{"compound": "intermetallic Mg₄IrAu₃", "space_group": "P4/mmm", "method": "r2SCAN", "ħω_p (intraband, unscreened) [eV]": 6.45, "minimum Drude plasma frequency over polarization directions [eV]": 6.26, "lowest plasmon energy [eV]": 14.64, "localised surface plasmon Q factor (−ε_1/ε_2) for 633 nm light": 1.3, "solar absorptivity of the opaque material [%]": 22, "T_vis of a 10 nm film [%]": 24}
{"compound": "Pd2Cl5F3", "space_group": "Cm", "method": "HSE06", "E_f [eV atom⁻¹]": -0.6}
{"compound": "Sr6Sc2Al4O15", "space_group": "C2", "system": "(201) surface, ending in O (out of SrAlO) over SrAl (out of SrAlO) and O, from the bulk band edges", "method": "r2SCAN", "surface IP [eV]": 7.2}
{"compound": "intermetallic YScAg₂", "space_group": "P4/mmm", "method": "r2SCAN", "spectral reflectance R(λ) at 450 nm [%]": 37, "spectral reflectance R(λ) at 550 nm [%]": 38, "spectral reflectance R(λ) at 633 nm [%]": 47, "spectral reflectance R(λ) at 650 nm [%]": 50}
{"compound": "lanthanum cobalt gallium germanide La₃CoGa₃Ge₂", "space_group": "P-62m", "system": "(10-10) facet, 6.2 Å film", "method": "MACE-MPA-0 (machine-learned potential)", "γ_surf [J/m^2]": 0.8}
{"compound": "MnSc2S4", "space_group": "Fd-3m", "method": "r2SCAN", "volume [Å³ per atom]": 21, "expt.": "volume = 21.30 Å³/atom (diffraction)"}
{"compound": "FeZrF6", "space_group": "Fm-3m", "method": "r2SCAN", "a-axis lattice constant [Å]": 8.109, "expt.": "a = 8.086 Å (ordered ReO3 type, cubic, 298 K)"}
{"compound": "Cu4CdHgBr8", "space_group": "Amm2", "method": "r2SCAN", "CBM effective mass [m_e]": 0.24}
{"compound": "SbSF", "space_group": "Pnma", "method": "r2SCAN+rVV10", "m_h* (∥ c) [m_e]": 0.80, "m*_h,b [m_e]": 2.4, "hole effective mass along the a axis [m_e]": 2.4}
{"compound": "fluorine", "space_group": "C2/m", "system": "at 4.5 GPa", "method": "r2SCAN-L", "calculated band gap [eV]": 2.5}
{"compound": "intermetallic LiTmCu₄", "space_group": "F-43m", "system": "(110) facet", "method": "r2SCAN", "remark": "on (110), O next to Cu, Li and Tm, H to Cu and Tm", "dissociative chemisorption energy of H₂O with fragments on neighbouring sites at the r²SCAN level [eV]": -2.71}
{"compound": "Zr₅BN₄", "space_group": "I4/m", "system": "(100) facet, terminated by half a layer of ZrB, with ZrN beneath", "method": "r2SCAN", "shift of the outer Zr atoms toward the vacuum, relative to the slab midplane [Å]": -0.13, "shift of the outer B atoms toward the vacuum, relative to the slab midplane [Å]": 0.03}